[DFT-PBEsol] ScZr (space group P4/mmm): calculated Eg = 0.00 eV
[DFT-PBE] ZrO2, (001) film, about 8 Å thick: calculated min. direct gap = 3.960 eV
[r2SCAN+rVV10] rubidium silver arsenide RbAg₂As (space group P4/nmm): crystal density = 5.50 g/cm^3, atomisation energy per atom = 2.83 eV per atom
[PET-OMAD-S (machine-learned potential)] calcium gallium tin hydride CaGaSnH (space group P3m1): shear modulus (VRH average) = 25.31 GPa, E_Hill = 64.00 GPa, single-crystal elastic constant C11 = 98.94 GPa, single-crystal elastic constant C12 = 36.79 GPa, single-crystal elastic constant C13 = 28.37 GPa, single-crystal elastic constant C33 = 49.80 GPa
[r2SCAN+rVV10] RhIrTe2 (space group P-3m1): atomic volume = 19.9 Å³ per atom
[a hybrid's calculation of manganese's light (HSE06 ΔSCF on r2SCAN+U's structure, scaled to measurement)] BiCd₂O₂(PO₄) (space group P2₁2₁2₁): Mn²⁺ emission energy = 1.68 eV
[DFT (r2SCAN)] brownmillerite Sr₂In₂O₅ (space group Ima2): magnetization M = 0.00 μ_B/atom
[the learned potential PET-MAD, at its own relaxed structure and not DFT's] SrSiN2 (space group I-42d): MLIP-relaxed volume = 13.09 Å³ per atom, MLIP formation energy (MLIP-relaxed structures) = -1.336 eV per atom, MLIP energy above competing phases (MLIP-relaxed structures) = 53 meV per atom [observed: SrSiN2 (P21/c): volume = 13.81 Å³/atom (diffraction)]
[DFT (r2SCAN)] iron nickel arsenide Fe₃NiAs₄ (space group Pm): magnetization M = 0.23 μ_B/atom
[PET-OMat-S (machine-learned potential)] CaSi6N8 (space group Imm2): lowest optical-branch frequency at the BZ center (negative for an imaginary mode) = -65.39 1/cm
[r2SCAN+U] NiFeOF₃ (space group Pmmm): crystal density = 4.71 g/cm^3, decomposition energy ΔEd (compound minus competing phases) = 44 meV per atom
[PET-MAD-S 1.6+D3(BJ) (machine-learned potential)] bismuth telluride chloride (space group P6₃mc): atomic volume = 32.8 Å³ per atom
[DFT (r2SCAN)] Mo₂RhCu intermetallic (space group P4mm): calculated Eg = 0.00 eV
[PBE+D3(BJ)] Bi2Te3 (space group R-3m), sheet, 1 layer: cleavage energy Ecl = 0.47 J/m^2
[r2SCAN+rVV10] BiSbSeTe₂, free-standing 2D crystal, 2L, θ = 180°, Te atop Sb (remark: doubtful): E_vac − E_CBM = 4.42 eV
[r2SCANh] MnO (space group I-4m2): formation enthalpy = -2.02 eV per atom [observed: MnO (Fm-3m): formation enthalpy = -385.2 kJ/mol (powder, tabulated thermochemical value)]
[DFT (r2SCAN)] Ti₂Co₃IrBe₂ intermetallic (space group Pn-3m): crystal density = 8.75 g/cm^3, decomposition energy ΔEd (compound minus competing phases) = 35 meV per atom, atomisation energy per atom = 5.24 eV per atom, DOS at the Fermi level = 0.17 per eV per atom
[RPBE] RuNi (space group R-3m): N(E) within ~0.2 eV of EF = 1.482 states/eV per atom, ⟨vF⟩ = 3.374 10⁵ m/s
[r2SCAN+rVV10] CsCoCl3 (space group P63/mmc) (remark: the magnetic order is undecided): magnetization = 0.00 T
[DFT (r2SCAN)] L12 LuPt₃ (space group Pm-3m): atomic volume = 16.6 Å³ per atom [observed: volume = 16.33 Å³/atom (diffraction)]
[HSEsol] Ba₂SbCl₃ (space group Pnma): magnetization M = 0.00 μ_B/atom
[r2SCAN+rVV10] Nb₂CP MAX phase: formation enthalpy = -0.91 eV per atom
[DFT (LDA)] body-centered cubic rhenium: calculated Eg = 0.00 eV [observed: Re (phase not stated): band gap = 0 eV (a metal, no gap)]
[r2SCAN, from the optical spectrum] barium cadmium arsenide BaCd₄As₃ (space group R-3m), wavelength: 1550, thickness: 10: Drude plasma frequency = 3.55 eV